Q: What does r2SCAN+rVV10 give for Ba2N2Te in C2/m?
A: The net magnetic moment is 0.0 μB per atom.

Task: estimate the r2SCAN+rVV10 result for Fe2TaTe3 in P21/m.
Answer: net magnetic moment 0.8 μB per atom

Q: What does HSE06+D3 give for bismuth diselenide in C2/m?
A: The net magnetic moment is 0.0 μB per atom.

Task: estimate the r2SCAN+rVV10 result for potassium magnesium chloride in Pm-3m.
Answer: net magnetic moment 0.0 μB per atom

Task: estimate the LAK result for LiRuF6 in R-3.
Answer: net magnetic moment 0.4 μB per atom

Q: What does r2SCAN meta-GGA give for the cerium cobalt germanide CeCo2Ge2 in I4/mmm (remark: doubtful)?
A: The net magnetic moment is 0.1 μB per atom.

Q: What does HSE06 hybrid DFT give for hcp scandium in P63/mmc?
A: The net magnetic moment is 0.7 μB per atom.

Task: estimate the r2SCAN+rVV10 result for the chromium ruthenium telluride CrRuTe3 in Pm (remark: the magnetic order is undecided).
Answer: net magnetic moment 0.7 μB per atom

Task: estimate the WC result for the Fe-Tl-Al compound FeTlAl in I4mm.
Answer: net magnetic moment 0.4 μB per atom

Task: estimate the DFT (PBEsol) result for nickel titanium oxide in R32 (ordered, space group R32, 75% unlike pairs).
Answer: net magnetic moment 0.4 μB per atom
When NiTiO3 (R-3) is measured, the saturation moment per atom is 0.446 μB (in a saturating field, 1.5 K, pulsed-field magnetisation).

Task: estimate the r2SCAN meta-GGA result for ThCr2Si2-type Co2TlS2.
Answer: net magnetic moment 0.0 μB per atom
Measurements on Co2TlS2 (I4/mmm) find a net moment of 0.328 μB/atom (from the saturation magnetisation).

Q: What does DFT-LDA give for the U-Ru-Ga compound U2RuGa8 in P4/mmm (uniaxial [001] strain of +2.4%) (remark: not the ground state; doubtful)?
A: The net magnetic moment is 0.2 μB per atom.

Task: estimate the r2SCAN+U result for the barium yttrium manganese oxide Ba2Y2Mn4O11 in Cmmm.
Answer: net magnetic moment 0.0 μB per atom

Task: estimate the r2SCAN+rVV10 result for zinc tin phosphide in R-3m.
Answer: net magnetic moment 0.0 μB per atom

Q: What does r2SCAN+rVV10 give for the vanadium oxide V8O in P42/mnm?
A: The net magnetic moment is 0.0 μB per atom.

Q: What does r2SCAN+U give for columbite cobalt niobate?
A: The net magnetic moment is 0.3 μB per atom.

Task: estimate the r2SCAN+rVV10 result for the palladium technetium bromide PdTcBr6 in C2/m.
Answer: net magnetic moment 0.0 μB per atom

Q: What does r2SCAN meta-GGA give for the hafnium tantalum molybdenum arsenide HfTa4MoAs6 in P3m1?
A: The net magnetic moment is 0.0 μB per atom.

Task: estimate the r2SCAN+rVV10 result for the rubidium calcium uranium selenide Rb2CaUSe4 in P2/m.
Answer: net magnetic moment 0.2 μB per atom

Q: What does r2SCAN meta-GGA give for rock-salt TiN in Fm-3m?
A: The net magnetic moment is 0.0 μB per atom.

Task: estimate the r2SCAN meta-GGA result for La4IrO7 in C2/m.
Answer: net magnetic moment 0.0 μB per atom

Q: What does TM give for the gadolinium scandium sulfide Gd3ScS in Pm-3m?
A: The net magnetic moment is 4.7 μB per atom.

Q: What does r2SCAN+rVV10 give for C4H16Ga2MnN4S4 in C2/c?
A: The net magnetic moment is 0.0 μB per atom.

Task: estimate the r2SCAN+rVV10 result for the plutonium bromide PuBr2 in P-3m1.
Answer: net magnetic moment 2.0 μB per atom